Computed values

β-In0.25Ga1.75O3/β-AlGaO3 on β-Ga2O3(001) was studied in a dielectric-dependent hybrid + SOC (remark: this method failed a lab check: barrier for holes), where its Ev(first layer) - Ev(second layer) equals 0.116 eV.
Within DFT (r2SCAN), Ru3GaGe2 (P4/mmm) is found to have a ratio of absorption cross-section to particle volume for a small sphere suspended in water at wavelengths of 400 to 700 nm of 13 μm²/μm³ and a ratio of absorption cross-section to particle volume for a small sphere suspended in water at wavelengths of 700 to 1350 nm of 9.9 μm²/μm³.
Within DFT (r2SCAN), RuAs3O7 (C222_1, no. 20) is found to have a TDDFT absorption depth at 30.4 nm of 20.6 nm, a TDDFT absorption depth at 58.4 nm of 8.2 nm, a TDDFT reflectance at 30.4 nm of 0.65 % and a TDDFT reflectance at 58.4 nm of 11.2 %.
BaNiSb2 (Cmcm, no. 63) was studied in r2SCAN+rVV10, where its elastic tensor component C44 equals 27.2 GPa, its elastic tensor component C55 equals 33.7 GPa and its elastic tensor component C66 equals 38.5 GPa.
Within DFT-PBEsol, RuFeCoGa (P-42m, no. 111) is found to have an energy relative to the F-43m ordering of -8.016 meV atom⁻¹, a ν_VRH of 0.311, a polycrystalline longitudinal elastic wave velocity vl of 6.050 km s⁻¹, a transverse wave speed cT in a polycrystalline solid of 3.170 km s⁻¹ and an elastic-constant Debye temperature TD of 458.9 K.
Electrons in YAlWO6 (P-31c) was studied in HSE06 + SOC, where its peak τ-scaled power factor σS²/τ at 300 K equals 6.8 ×10¹⁰ W/(m K² s), its peak τ-scaled power factor σS²/τ at 600 K equals 15 ×10¹⁰ W/(m K² s) and its peak τ-scaled power factor σS²/τ at 900 K equals 19 ×10¹⁰ W/(m K² s).
Within r2SCAN+rVV10, the α-Ta(100)/thortveitite-type Lu2Si2O7(110) interface is found to have a shortest nearest-neighbor distance across the interface of 2.10 Å and an interfacial dipole of 1.10 eV.
zinc-blende ZnSe (F-43m) was studied in N12-SX (remark: without LO-TO splitting), where its top zone-centre optical mode equals 210 cm-1. Measurements on it find a highest zone-centre phonon of 205 cm⁻¹ (zinc blende, powder, 300 K, Raman scattering).